DFT results

- monoclinic GeC (space group P2/m), sheet, N = 3 layers: OFR2 work function 4.32 eV
- BaCuSn3 (space group Cmmm), (131) surface: RPBE adsorption energy of N by RPBE 1.05 eV
- orthorhombic Sn7GeO16 (space group Immm): DFT-r2SCAN electronic permittivity 4.13, ionic permittivity 7.80, refractive index 2.03, birefringence 0.087, reflectance below the gap 0.116, electronic polarisability 34.3 Å³ per formula unit
- tetragonal Zr2Pt9Ga (space group P4/mmm): DFT-r2SCAN electrons per atom (filled shells, Ga 4p) 2.1, band centre from the Fermi level (filled shells, Ga 4p) -4.99 eV
- monoclinic VS3 (space group P2_1/m): r2SCAN+rVV10 shifted to the HSE06 gap calculated onset above band gap 0.50 eV, onset of direct absorption at 10 per μm 2.78 eV, direct absorption at 589 nm 3.5 per μm, efficiency of an ideal solar cell 0.5 μm thick by direct absorption 16.1 %
- hexagonal Dy3NiGaSe7 (space group P6_3), at 300 kelvin: DFT-r2SCAN frequency below which heat is carried in 100 nm grains (50%) 34 cm-1, frequency below which heat is carried in 100 nm grains (90%) 90 cm-1
- B8O (space group Cm): DFT-r2SCAN powder d 4.79 pm/V, largest d with pump and harmonic polarised alike 7.94 pm/V, Miller ratio 0.031 pm/V
- orthorhombic CaCe2PdPt2Pb3 (space group Amm2): DFT-r2SCAN sizes of spin moments (with spin-orbit coupling, Ce) 0.89 μB
- monoclinic Ba3Bi2(PO4)4 (space group C2/c), point defect Cl_O, Wyckoff site 8f, x = 0.07, y = 0.09, z = 0.05: r2SCAN with HSE06 band edges unpaired electrons (charge +1) 0.00, unpaired electrons (charge 0) 1, unpaired electrons (charge -1) 0.00
- cubic VRh2Cu (space group Fm-3m): DFT-r2SCAN reflectance (450 nm) 71 %, reflectance (550 nm) 72 %, reflectance (633 nm) 65 %, reflectance (650 nm) 66 %
- C8H24AsGaSi2 (space group P-1): r2SCAN+rVV10 electron mass (at 21° from [1−10]) 0.49 m_e, electron mass (at 19° from the normal to the ab plane) 0.54 m_e, electron mass (at 8° from [110]) 0.57 m_e
- C7H8O2S (space group P21/c), neutral H vacancy, site 4e at 0.14 0.16 0.13, H-rich: r2SCAN+rVV10 unrelaxed formation energy 2.59 eV, change of net moment 1 μB
- K2UTiSe4 (space group P2/m): r2SCAN+rVV10 electron effective mass 1.20 m_e
- cubic BaSrTi2O6 (space group Fm-3m): vdW-DF3-opt2 formation energy -3.39 eV/atom
- orthorhombic CaCuO2 (space group Cmmm), at 300 kelvin: DFT-r2SCAN median free path (heat carriers) 7.3 nm, median speed (heat carriers) 4.0 km/s, median lifetime (heat carriers) 1.9 ps
- orthorhombic Ge2V3O8 (space group Cmce): DFT-HSE06 formation energy -2.26 eV/atom
- La2Ru7B8 (space group P42/m): DFT-r2SCAN electrons per atom (filled shells, B 2p) 2.4, band centre from the Fermi level (filled shells, B 2p) -4.99 eV
- AlTi4N3 (space group P63/mmc): DFT-PBEsol bulk modulus 213 GPa [experiment: bulk modulus 216 GPa (powder, synchrotron X-ray diffraction in a diamond anvil cell to 55 GPa)]
- monoclinic Si3GeC6 (space group Cm), (100) plane strained biaxially by +0.75%: DFT (LDA) calculated smallest direct gap 1.059 eV
- cubic TaCoIrAl (space group F-43m): DFT-r2SCAN electrons per atom (filled shells, Al 3p) 2.5, band centre from the valence band top (filled shells, Al 3p) -4.19 eV
- ScNiIrGa (space group I-4m2): DFT-r2SCAN shear modulus 65.3 GPa, Young's modulus 174 GPa, Poisson ratio 0.33, density 10.5 g/cm³, hydrostatic bulk modulus 174 GPa, universal anisotropy index 1.3
- wurtzite GaAs (10-10) surface (space group P6_3mc), GaAs termination above GaAs, from the bulk band edges: DFT-HSE06 surface ionization energy 5.20 eV [experiment: GaAs (F-43m): surface ionisation energy 5.5 eV (photoemission threshold)]
- monoclinic Cs2UI4F2 (space group C2/m): r2SCAN+U effective density of valence states at 300 K 4.9e+19 per cm³, distance to the next valence band of its spin 0.23 eV, distance to the valence top of the other spin 0.58 eV
- orthorhombic Zn2PI (space group Pna2_1): r2SCAN+rVV10 volume 25.3 Å³/atom